DFT results

bcc Rb by r2SCAN meta-GGA => bulk modulus 3 GPa; vs observed: bulk modulus 2.6 GPa (cubic, 298 K)
CuScO2, doped with 10^17.5 cm⁻³ Mg, grown at 450 °C with anion share 0.4 and copper share 1 and 10^0 bar of hydrogen, annealed at 450 °C by HSE06 defect energies in mass-action equilibrium (remark: hydrogen from H2 or its compound with the anion, whichever gives it the lower chemical potential) => log10 of the holes per cm³ 16.99, log10 of the compensating charge per cm³ 12.45, supersaturation -0.0709 eV
Cu2Al3 (P-3m1), (01-11) surface by r2SCAN meta-GGA => work function 4.2 eV
CuNaO$_{2}$ (No. 12) by r2SCAN+rVV10 => volume 11 Å³ per atom; vs observed: volume 11.45 Å³/atom (diffraction)
Chevrel phase Mo$_{6}$HoS$_{8}$ by DFT (PBE) => density 6.08 g/cm³, energy above competing phases 12 meV/atom, states at Fermi level 0.38 per eV per atom
BeSiN$_{2}$ (No. 8) by r2SCAN meta-GGA => computed least direct gap 5.43 eV
RbC$_{2}$O$_{2}$ (No. 123) by the Bethe-Salpeter equation (on r2SCAN's bands) => binding energy of the lowest singlet exciton by the Bethe-Salpeter equation 2.938 eV, height of the first bright exciton above the lowest singlet 2226 meV, separation of the lowest singlet from the first that isn't dark 2226 meV, height of the lowest singlet exciton above the lowest triplet 301.6 meV
BiRhTh (No. 62) by HSE06 hybrid DFT => computed band gap 0.1 eV
TaLiO$_{3}$ (No. 63) by r2SCAN meta-GGA => computed band gap 4.2 eV; vs observed: TaLiO3 (R3c): band gap 4.8 eV (powder, UV-vis diffuse reflectance)
GaBP2 (P3m1), +1.2% biaxial strain in the (0001) plane by DFT (PBEsol) => volume 16 Å³ per atom
KPaB$_{2}$O$_{6}$ (No. 148) by r2SCAN+rVV10 => bulk modulus 50 GPa
Al$_{3}$Ga$_{2}$InTe$_{6}$, 2D slab by HSE06@PBE => computed band gap 2.4 eV
Os$_{2}$U (No. 227) by r2SCAN, from the Fermi surface => mean plasma frequency 2.68 eV
VIrO$_{4}$ (No. 9), pH: 7 by a Pourbaix diagram (r2SCAN+rVV10, with tabulated energies of ions and oxides) => driving force to decompose in water at pH 7 and 1.23 V 0.16 eV per atom, share of its atoms other than O and H that dissolve or leave as gas at pH 7 and 1.23 V 50 %, volume of the solids with oxygen that it turns into at pH 7 and 1.23 V, over its own 0.5
MnFe2Ni3 (P2/m) by MEAM (force field) => volume 12 Å³ per atom
HgBO2 (C2) by r2SCAN+rVV10 => magnetic moment 0.0 μB per atom
zinc-blende AlP (F-43m), at 0.5 GPa by DFT (PBE) => electron effective mass 0.32 electron masses
MgBaCl$_{4}$ (No. 52) by r2SCAN+rVV10 => density 2.91 g/cm³, energy above competing phases 56 meV/atom, cohesive energy 4.12 eV/atom
L10 ZnPd by r2SCAN meta-GGA => resistivity times mean free path, ρλ (in the basal plane) 14.68 10⁻¹⁶ Ω m², resistivity times mean free path, ρλ (along c) 7.363 10⁻¹⁶ Ω m²
Pd by r2SCAN meta-GGA => volume 15 Å³ per atom; vs observed: volume 14.71 Å³/atom (diffraction)
AgRb$_{2}$PS$_{4}$ (No. 70) by r2SCAN+rVV10 => formation energy -0.9 eV per atom
MnCuNaSe$_{2}$ (No. 11) by r2SCAN meta-GGA => formation energy -0.8 eV per atom
Mn$_{2}$SiTe$_{4}$ (No. 115) by r2SCAN+rVV10 => density 5.20 g/cm³, energy above competing phases 74 meV/atom, cohesive energy 3.41 eV/atom
HfZrSiN3 (I4mm) by PET-OMAD-S (machine-learned potential) => lowest optical phonon at the zone centre (negative if imaginary) -364.7 cm⁻¹
Tl$_{3}$SbS$_{3}$ (No. 160), spin polarisation off by r2SCAN+rVV10 => volume 28 Å³ per atom
Li$_{2}$CAs$_{2}$ (No. 139) by DFT (PBEsol) => lowest optical phonon at the zone centre (negative if imaginary) 34.80 cm⁻¹
LiTl2ScCl6 (Fm-3m) by r2SCAN+rVV10 => density 4.58 g/cm³, energy above competing phases -8 meV/atom, cohesive energy 3.80 eV/atom; vs observed: LiTl2ScCl6 (phase not stated): density 4.43 g/cm³ (single crystal, undoped)
Sr$_{2}$SbBr (No. 166) by r2SCAN+rVV10 => formation energy -1.7 eV per atom
ThLi$_{2}$Sb$_{2}$ (No. 164) by r2SCAN+rVV10 => magnetic moment 0.0 μB per atom
MoNbSe$_{2}$S$_{2}$ (No. 187), 2/2 superlattice by PBE+D3(BJ) => density 5.974 g/cm³, mean distance to the nearest neighbour 2.494 Å, lattice constant a 3.289 Å, lattice constant c 12.19 Å, mean distance from S to its 3 nearest neighbours 2.462 Å, mean distance from Se to its 3 nearest neighbours 2.526 Å
BiPdBa (No. 194) by phonons alone in r2SCAN, at 300 K => mean free path of electrons at 300 K in r2SCAN 6.4 nm
Na$_{2}$Te (No. 225) by DFT (PBEsol) => density 3.020 g/cm³, mean distance to the nearest neighbour 3.141 Å, lattice constant a 7.254 Å, mean distance from the Na site to its 4 nearest neighbours 3.141 Å; vs observed: density 2.9 g/cm³, a = 7.329 Å (antifluorite)